## gamma-TeO2
harmonic phonons in HSE06 (as a correction to r²SCAN's) results
lattice vibrational entropy at 298 K from HSE06 harmonic phonons: 70.8 J/(mol K)
lattice heat capacity at 298 K from HSE06 harmonic phonons: 58.2 J/(mol K)
upper-to-lower edge frequency ratio of the lowest phonon band gap (HSE06, 1 if no gap): 1.08
maximum HSE06 phonon frequency at Γ (no NAC): 843 1/cm
wavenumber of the largest imaginary mode at the HSE06 level (written as negative, 0 if absent): 0 1/cm
lowest zone-center optical phonon frequency (HSE06, imaginary shown as negative): 53 1/cm
measured: TeO2 (P41212): standard entropy = 16.99 cal/(mol K) (298 K), heat capacity = 16 cal/(mol K) (298 K); TeO2 (alpha-TeO2 tetragonal, P41212): highest zone-centre phonon = 784 cm⁻¹ (single crystal, polarized Raman)

## La3Rh8Pd (R-3m)
r²SCAN results
energy above the hull (EAH): 9 meV atom⁻¹
atomisation energy per atom: 5.52 eV/atom
density of states at the Fermi level: 0.86 per eV per atom
band-structure Sommerfeld coefficient γ_band: 24.2 mJ/(mol K²)
density: 10.24 g/cc

## Sr2MgSn (Fm-3m)
r²SCAN results
energy above the hull (EAH): 119 meV atom⁻¹
atomisation energy per atom: 2.59 eV/atom
density of states at the Fermi level: 0.28 per eV per atom
band-structure Sommerfeld coefficient γ_band: 2.64 mJ/(mol K²)
density: 3.93 g/cc
energy of formation including the spin-orbit interaction: -0.454 eV/atom

## copper gold silicide (Cu4AuSi) (Imma)
r²SCAN results
energy above the hull (EAH): 86 meV atom⁻¹
atomisation energy per atom: 3.93 eV/atom
density of states at the Fermi level: 0.30 per eV per atom
band-structure Sommerfeld coefficient γ_band: 4.20 mJ/(mol K²)
density: 10.36 g/cc
energy of formation including the spin-orbit interaction: 0.009 eV/atom